## tetragonal Al1 As1 In2 Sb2 (I-4m2, tetragonal)
PET-OMAD-S (machine-learned potential) results
remark: without LO-TO splitting
maximum zone-center phonon frequency (no LO-TO splitting): 315 cm-1

## cubic Ni2 Pt1 Ti1 (Fm-3m, cubic)
EAM (force field) results
remark: without LO-TO splitting
maximum zone-center phonon frequency (no LO-TO splitting): 287 cm-1

## rock-salt titanium(IV) carbide (Fm-3m, cubic)
PET-OMAD-S (machine-learned potential) results
remark: without LO-TO splitting
maximum zone-center phonon frequency (no LO-TO splitting): 519 cm-1

## cubic Al1 Au2 Hf1 (Fm-3m, cubic)
PET-OMAD-S (machine-learned potential) results
remark: without LO-TO splitting
maximum zone-center phonon frequency (no LO-TO splitting): 201 cm-1

## YBiMoO6 (Pca21)
r2SCAN meta-GGA results
remark: without LO-TO splitting
maximum zone-center phonon frequency (no LO-TO splitting): 910 cm-1

## α-ditantalum carbide (P-3m1, trigonal), (0001) in-plane biaxial strain of -3.6%, no out-of-plane cell relaxation
r2SCAN meta-GGA results
remark: without LO-TO splitting
maximum zone-center phonon frequency (no LO-TO splitting): 718 cm-1

## trigonal Al3 Co1 Cu1 (P3m1, trigonal)
r2SCAN meta-GGA results
remark: without LO-TO splitting
maximum zone-center phonon frequency (no LO-TO splitting): 391 cm-1

## cubic Nb2 Ta1 W1 (F-43m, cubic)
SevenNet-l3i5 (machine-learned potential) results
remark: without LO-TO splitting
maximum zone-center phonon frequency (no LO-TO splitting): 187 cm-1

## YCdGe (P63/mmc)
PET-OMat-S (machine-learned potential) results
remark: without LO-TO splitting
maximum zone-center phonon frequency (no LO-TO splitting): 186 cm-1

## M-fergusonite samarium orthoniobate
r2SCAN meta-GGA results
remark: without LO-TO splitting
maximum zone-center phonon frequency (no LO-TO splitting): 811 cm-1
measured: highest zone-centre phonon = 808.7 cm⁻¹ (polycrystal, Raman)

## tetragonal Al3 Ni1 Rh1 Ru1 (P4mm, tetragonal)
PET-OMAD-S (machine-learned potential) results
remark: without LO-TO splitting
maximum zone-center phonon frequency (no LO-TO splitting): 375 cm-1

## rhombohedral ordered AlAs0.5P0.5 (R-3m, rhombohedral)
DFT (PBEsol) results
remark: without LO-TO splitting
maximum zone-center phonon frequency (no LO-TO splitting): 324 cm-1

## cubic Bi1 Na2 Tl1 (Fm-3m, cubic)
r2SCAN meta-GGA results
remark: without LO-TO splitting
maximum zone-center phonon frequency (no LO-TO splitting): 153 cm-1

## cubic Al1 Mo1 Ru2 (Fm-3m, cubic)
PET-OMAD-S (machine-learned potential) results
remark: without LO-TO splitting
maximum zone-center phonon frequency (no LO-TO splitting): 310 cm-1

## rock-salt baria (Fm-3m, cubic)
DFT (PBE) results
remark: without LO-TO splitting
maximum zone-center phonon frequency (no LO-TO splitting): 87 cm-1
measured: highest zone-centre phonon = 146 cm⁻¹ (infrared TO mode)

## tetragonal Cd2 S1 Se2 Sn1 (I4mm, tetragonal)
PET-OMat-S (machine-learned potential) results
remark: without LO-TO splitting
maximum zone-center phonon frequency (no LO-TO splitting): 206 cm-1

## gamma titanium monoaluminide
EAM (force field) results
remark: without LO-TO splitting
maximum zone-center phonon frequency (no LO-TO splitting): 411 cm-1

## orthorhombic ordered Ga0.5In0.5Sb (C222, orthorhombic)
DFT (PBEsol) results
remark: without LO-TO splitting
maximum zone-center phonon frequency (no LO-TO splitting): 153 cm-1

## L12 ZrIr3 (Pm-3m, cubic)
DFT (PBE) results
remark: without LO-TO splitting
maximum zone-center phonon frequency (no LO-TO splitting): 201 cm-1

## Li2MgPb (Fm-3m)
DFT (PBEsol) results
remark: without LO-TO splitting
maximum zone-center phonon frequency (no LO-TO splitting): 318 cm-1

## Na2LiNb3O9 (P3c1)
r2SCAN meta-GGA results
remark: without LO-TO splitting
maximum zone-center phonon frequency (no LO-TO splitting): 912 cm-1

## KNO3 (R3m), at 4 GPa
DFT (PBEsol) results
remark: without LO-TO splitting
maximum zone-center phonon frequency (no LO-TO splitting): 1373 cm-1

## FeSi-type osmium monosilicide
DFT (PBEsol) results
remark: without LO-TO splitting
maximum zone-center phonon frequency (no LO-TO splitting): 477 cm-1

## hexagonal diamond elemental silicon, strained +2.25% in shear between [1-100] and [11-20]
GFN1-xTB (tight binding) results
remark: without LO-TO splitting
maximum zone-center phonon frequency (no LO-TO splitting): 442 cm-1
measured: unstrained Si (4-layer polytype, P63/mmc): highest zone-centre phonon = 516 cm⁻¹ (powder, Raman at room temperature)

## C (Fd-3m), at 8 GPa
DFT (PBE) results
remark: without LO-TO splitting
maximum zone-center phonon frequency (no LO-TO splitting): 1317 cm-1
measured: C (diamond, Fd-3m) at ambient pressure: highest zone-centre phonon = 1332 cm⁻¹ (single crystal, T2g, Raman)

## hcp Ru (P63/mmc), at 3 GPa
PET-OMAD-S (machine-learned potential) results
remark: without LO-TO splitting
maximum zone-center phonon frequency (no LO-TO splitting): 261 cm-1

## trigonal Mo1 Na1 O6 V1 (P3, trigonal)
r2SCAN meta-GGA results
remark: without LO-TO splitting
maximum zone-center phonon frequency (no LO-TO splitting): 880 cm-1

## AlB2-type tantalum diboride (P6/mmm, hexagonal), strained +1.8% in shear between [1-100] and [0001]
MACE-MPA-0 (machine-learned potential) results
remark: without LO-TO splitting
maximum zone-center phonon frequency (no LO-TO splitting): 741 cm-1

## B2 TiRu, +3% (110) biaxial strain
PET-OMat-S (machine-learned potential) results
remark: without LO-TO splitting
maximum zone-center phonon frequency (no LO-TO splitting): 206 cm-1

## NiAg (I41/amd)
PET-OMat-S (machine-learned potential) results
remark: without LO-TO splitting
maximum zone-center phonon frequency (no LO-TO splitting): 219 cm-1

## tetragonal O6 Pb1 Sc2 Ti1 (P4/mmm, tetragonal)
SevenNet-0 (machine-learned potential) results
remark: without LO-TO splitting
maximum zone-center phonon frequency (no LO-TO splitting): 825 cm-1

## tetragonal ordered In0.5Sc0.5N (P-4m2, tetragonal), same cell size and shape as InGaN2
DFT (PBEsol) results
remark: without LO-TO splitting
maximum zone-center phonon frequency (no LO-TO splitting): 678 cm-1